DFT results

NaBa$_4$Lu$_2$ScH$_6$O$_6$ (P4nc)
functional: r2SCAN+U ΔSCF, scaled to measurement
estimated E$_{abs}$ (Ce³⁺, lowest 4f→5d): 1.36 eV

YMgSiO$_4$F (C2/c)
functional: r2SCAN+U ΔSCF, scaled to measurement
estimated E$_{abs}$ (Ce³⁺, lowest 4f→5d): 3.99 eV

LaYSiO₄CN₂ (P2₁/c, no. 14), site: Y
functional: r2SCAN+U ΔSCF, scaled to measurement
remark: in a strongly distorted host
estimated E$_{abs}$ (Ce³⁺, lowest 4f→5d): 3.66 eV

Li8Ba3Sr3Si4N12 (P2), site: Sr1
functional: r2SCAN+U ΔSCF, scaled to measurement
estimated E$_{abs}$ (Ce³⁺, lowest 4f→5d): 2.15 eV

Tl$_3$GdI$_6$ (C2)
functional: PBEsol ΔSCF, scaled to measurement
estimated E$_{abs}$ (Ce³⁺, lowest 4f→5d): 3.41 eV

Sr$_2$ZnO$_3$ (C2/c)
functional: PBEsol ΔSCF, scaled to measurement
estimated E$_{abs}$ (Ce³⁺, lowest 4f→5d): 3.14 eV

Sr$_4$Al$_6$O$_{12}$S (I$\bar{4}$3m)
functional: PBEsol ΔSCF, scaled to measurement
estimated E$_{abs}$ (Ce³⁺, lowest 4f→5d): 3.88 eV